crystal  symmetry  system  theory  remark  result  experimental value
ordered Ge₀.₇₅Si₀.₂₅  P-4m2  at 300 K  DFT (r2SCAN)  -  cutoff frequency for 50% of the phonon heat transport 59 cm-1; cutoff frequency for 90% of the phonon heat transport 122 cm-1  -
Pb₂InAlS₅  Cmc2₁  -  DFT (r2SCAN)  -  absolute value of eQV_zz/h at the aluminum nucleus 4.68 MHz; highest nuclear quadrupole resonance frequency of aluminum 1.34 MHz  -
Ba2SiS4  P21/c  -  r²SCAN+rVV10  -  electron effective mass along a direction 4° from [100] 1.3 m_e; electron effective mass along b 2.3 m_e; electron effective mass at 4° from the normal to the ab plane 6.1 m_e  -
Sc₄AsO₂  Cccm  -  DFT (r2SCAN)  -  mean Sc Bader volume 14.9 Å^3; mean As Bader volume 35.8 Å^3; mean O Bader volume 13.8 Å^3  -
Ga₄GeAs₂Te  I-42m  -  r²SCAN+rVV10  -  κph,a (300 K, r2SCAN BTE) 17.42 W/m·K; lattice thermal cond. κ_latt ∥ b (T = 300 K, r2SCAN, Boltzmann eq.) 17.42 W/m·K; κL along c at 300 K (r2SCAN-BTE) 15.29 W/m·K; phonon mean-free-path at a normalised accumulated thermal conductivity of 0.5 at 300 K (Peierls–Boltzmann equation, r²SCAN) 150.6 nm; Tr(κL)/3 of the isotopically pure material at 300 K (BTE, r2SCAN functional) 17.15 W/m·K; proportion of heat-carrying phonon scattering due to four-phonon interactions in an r2SCAN BTE calculation at 300 K 9.5 %  -
thallium dodecahydro-closo-dodecaborate  Fm-3  -  DFT (r2SCAN)  -  square root of the per-axis mean-square displacement (MSD) of Tl at 298 K 0.199 Å; square root of the per-axis mean-square displacement (MSD) of B at 298 K 0.160 Å; square root of the per-axis mean-square displacement (MSD) of H at 298 K 0.218 Å  -
TlGd₂CuS₄  Cmcm  -  DFT (r2SCAN)  -  conduction-band effective mass along a 0.38 m_e; electron effective mass along b 1.2 m_e; c-axis electron effective mass 8.4 m_e  -
Yb2Si2O7  C2/m  -  DFT (r2SCAN)  -  bulk modulus K 156 GPa  bulk modulus 141 GPa
KMn(SO4)2  C2/m  -  r²SCAN + SOC  -  magnetocrystalline anisotropy constant 0.68 MJ/m³; anisotropy energy E_ani 0.72 meV per magnetic atom  -
CeGdS₃  Pnma  -  DFT (r2SCAN)  -  energy above the convex hull 0.0 meV atom⁻¹; cohesive energy of the solid 5.77 eV per atom; density 5.61 g cm⁻³  -
CrRh₂  P6₃/mmc  -  DFT (r2SCAN)  -  maximum spin moment within an atomic sphere 2.45 Bohr magnetons  -
NaLiZnTe2  P3m1  +3% biaxial strain in the (0001) plane  hybrid DFT (HSE06)  -  cell length a 4.605 Å; c lattice constant 7.502 Å; density 4.224 g cm⁻³; average nearest-neighbor distance 2.801 Å; minimum first-shell distance around Li 2.756 Å; maximum first-shell Li–neighbour separation r_max 3.269 Å  -
La₂Ni₂I  P-6m2  -  r²SCAN+rVV10  -  imaginary dielectric function ε2 (interband only) at 3 eV 11; imaginary dielectric function ε2 (interband only) at 5 eV 6.3  -
RhCo₃Pt(11-20) slab  R3m  7.8 Å film  DFT (r2SCAN)  -  specific surface energy 2.15 J m⁻²  -
2H-tungsten disulphide  P6₃/mmc  substitutional Cr impurity at the W site (Cr_W)  r²SCAN+rVV10 with HSE06 band edges  -  zero-phonon line for hole capture in charge state -1 1.17 eV; Franck–Condon relaxation energy on hole trapping by the -1 charge state 0.13 eV; ⟨ħω⟩ (h⁺ capture, initial q = -1) 29 meV; lower bound on the Huang–Rhys factor S for hole capture in charge state -1 4.4; classical barrier ΔEb for non-radiative hole capture in the -1 charge state 2.16 eV; luminescence band maximum for radiative capture of a hole by the defect with charge -1 1.04 eV  -
VMnRuRh  F-43m  -  DFT (r2SCAN)  -  volume-normalized absorption cross section of a small nanosphere in water (400–700 nm) 7.7 μm²/μm³; volume-normalized absorption cross section of a small nanosphere in water (700–1350 nm) 2.4 μm²/μm³  -
orthorhombic Ca2Si  Pnma  -  Meep, on r²SCAN+rVV10 with the gap of HSE06  -  zone efficiency of a planar lens at 532 nm 11.3 %  -
CeCr(PO4)2  P-3  -  r²SCAN+U shifted to the HSE06 gap  -  RI (long-wavelength limit) 1.75; clamped-ion dielectric permittivity ε(∞) 3.06; n at 589 nm 1.77; long-wavelength Δn 0.025; birefringence (λ = 589 nm) 0.026; νd 66  -
CrRu₂Zn  P4/mmm  -  DFT (r2SCAN)  -  ΘCW 487 K  -
Ni₂VGe  P6₃/mmc  double counting: fixed, bands: pbesol, kelvin: 600  PBEsol+DMFT at 600 K with a fixed double counting  -  percentage of magnetic-ion-derived states at the poorer edge of the DMFT gap Eg, reported as 0 if Eg is zero or set by a wide band 0.00 %  -
C14H11BrClNO  P-1  -  r²SCAN+rVV10  -  shortest C–Br distance 1.89 Å  -
Ba₃Cr₂NbO₉  P-3m1  -  r²SCAN+U  -  logarithmic volume derivative of the magnetic moment 0.54; bulk modulus B 171 GPa  -
CaY₂O₄  Cmcm  missing Y atom (v_Y)  r²SCAN with HSE06 band edges  further charges may be stable  FWHM at 300 K of the luminescence from electron capture by a centre of charge -2 0.63 eV  -
La₆IrO₁₂(0001) slab  R-3  outermost layer 3 O, subsurface 3 O and 3 La  DFT (r2SCAN)  -  specific surface energy 0.72 J m⁻²  -